Simulation summary

[GGA-PBEsol] trigonal C3 Nb1 Ta4 Ti1 (space group P3m1) (remark: without LO-TO splitting): top optical phonon = 669 cm-1
[SevenNet-l3i5 (machine-learned potential)] orthorhombic Lu1 Pt1 (space group Cmcm) (remark: without LO-TO splitting): top optical phonon = 123 cm-1
[HISS] hexagonal Au5 Y1 (space group P-62m) (remark: without LO-TO splitting): top optical phonon = 177 cm-1
[GGA-PBEsol] trigonal Al1 C2 Ta2 Zr3 (space group P3m1) (remark: without LO-TO splitting): top optical phonon = 641 cm-1
[r2SCAN meta-GGA] AlB2-type scandium diboride (space group P6/mmm) (remark: without LO-TO splitting): top optical phonon = 760 cm-1
[GGA-PBEsol] rhombohedral ordered Mg0.2Cd0.4Zn0.4O (space group R3m), -1% biaxial strain in the (10-10) plane (remark: without LO-TO splitting): top optical phonon = 611 cm-1
[RPBE] AlTi4N3 MAX phase (remark: without LO-TO splitting): top optical phonon = 579 cm-1; vs observed: highest zone-centre phonon = 596 cm⁻¹ (highest Raman-active mode, E1g, Raman spectroscopy)
[r2SCAN meta-GGA] monoclinic As1 K1 O5 Zr1 (space group C2/c) (remark: without LO-TO splitting): top optical phonon = 906 cm-1
[r²SCAN+U] MgNiW2O8 (space group P1) (remark: without LO-TO splitting): top optical phonon = 949 cm-1
[r²SCAN+rVV10] AgTeF5 (space group Pnma) (remark: has imaginary modes; without LO-TO splitting): top optical phonon = 606 cm-1
[GGA-PBEsol] BaTe (space group Pm-3m) (remark: without LO-TO splitting): top optical phonon = 72 cm-1
[r²SCAN+D3(BJ)] tetragonal Bi2 O1 S2 (space group P4/nmm), +1.5% biaxial strain in the (110) plane (remark: without LO-TO splitting): top optical phonon = 477 cm-1
[r2SCAN meta-GGA] PbMoF6 (space group R-3) (remark: doubtful: it relaxed to a cell whose proportions differ from the given one's by over 8%; without LO-TO splitting): top optical phonon = 601 cm-1
[MACE-MPA-0 (machine-learned potential)] cubic ordered Hf0.5Zr0.5Mo2 (space group F-43m) (remark: without LO-TO splitting): top optical phonon = 212 cm-1
[GGA-PBEsol] CsPSSe2 (space group Immm), -0.8% uniaxial strain along [100] (remark: without LO-TO splitting): top optical phonon = 509 cm-1
[r2SCAN meta-GGA] triclinic B2 Ba1 S6 Si1 (space group P1) (remark: without LO-TO splitting): top optical phonon = 703 cm-1
[DFT-LDA] trigonal Al1 C1 N1 Si1 (space group P3m1), +1.2% biaxial strain in the (0001) plane (remark: without LO-TO splitting): top optical phonon = 779 cm-1
[GGA-PBEsol] rhombohedral ordered NaSn0.5Ge0.5Cl3 (space group R3), -0.5% uniaxial strain along [1-100] (remark: without LO-TO splitting): top optical phonon = 267 cm-1
[GGA-PBEsol] monoclinic C6 Cr1 Nb1 Ta4 (space group P2/m) (remark: without LO-TO splitting): top optical phonon = 714 cm-1
[r2SCAN meta-GGA] cubic Fe3 Ge1 (space group Pm-3m) (remark: without LO-TO splitting): top optical phonon = 299 cm-1
[r2SCAN meta-GGA] rhombohedral F15 La1 Zr3 (space group R3m) (remark: without LO-TO splitting): top optical phonon = 649 cm-1
[r²SCAN+U] perovskite samarium manganite (remark: without LO-TO splitting): top optical phonon = 616 cm-1; vs observed: highest zone-centre phonon = 606.6 cm⁻¹ (polarized micro-Raman at room temperature)
[HSE06 hybrid DFT] SnSi3CGe3 (space group Pmm2) (remark: without LO-TO splitting): top optical phonon = 733 cm-1
[MACE-MPA-0+D3(BJ) (machine-learned potential)] InGa3AsBi3 (space group Amm2) (remark: without LO-TO splitting): top optical phonon = 218 cm-1